r2SCAN with independent particles and HSE06's gap, where absorption reaches 1 per μm gives BST 50/50 (Fm-3m, no. 225) (structure relaxed at the r²SCAN level) a theoretical optical (excitonic) gap of 3.50 eV. As measured, Ba0.5Sr0.5TiO3 (alloy, Pm-3m) has an optical gap of 3.2 eV (film, spin-coated at 8000 rpm on Si(100), annealed 850 C, reflectance Tauc plot).
r2SCAN+rVV10 with independent particles and HSE06's gap, where absorption reaches 1 per μm gives the rubidium tin bromide RbSn2Br5 (I4/mcm, no. 140) (lattice parameters and atomic positions from r2SCAN+rVV10) (remark: by direct transitions alone, 0.24 eV above the indirect gap) a theoretical optical (excitonic) gap of 3.26 eV. In the lab, it shows an optical gap of 3.2 eV (powder, optical spectroscopy).
r2SCAN with independent particles and HSE06's gap, where absorption reaches 1 per μm predicts that γ-tungstic oxide (structure relaxed at the r²SCAN level) has a theoretical optical (excitonic) gap of 3.54 eV. When WO3 (P21/c) is measured, the band gap is 2.7 eV.
r2SCAN with independent particles and HSE06's gap, where absorption reaches 1 per μm gives In2BP3O12 (P63/m) (on the r2SCAN structure) a theoretical optical (excitonic) gap of 6.75 eV.
G0W0 and the Bethe-Salpeter equation, for the lowest exciton, which may be dark or indirect predicts that the cesium mercury tin sulfide Cs2HgSn3S8 (P212121, no. 19) (lattice parameters and atomic positions from r2SCAN+rVV10) has a theoretical optical (excitonic) gap of 2.88 eV. When Cs2HgSn3S8 (P212121) is measured, the band gap is 2.72 eV (orthorhombic).